Calculated properties

Compound & Symmetry & Theory & Calculated band-gap energy [eV] & measured \\
\hline
S$_{3}$TaTl & #186 & r2SCAN & 0.10 & S3TaTl (chain structure of edge-sharing double octahedra, Pnma): band gap = 0.78 eV (powder, optical measurement) \\
CsTiBO4 & F-43m & HSE06 & 5.70 & - \\
Mn$_{2}$SSe & #166 & HSE06 & 2.52 & - \\
zinc-blende SiSn & - & GW (G0W0 from PBE) & 0.90 & - \\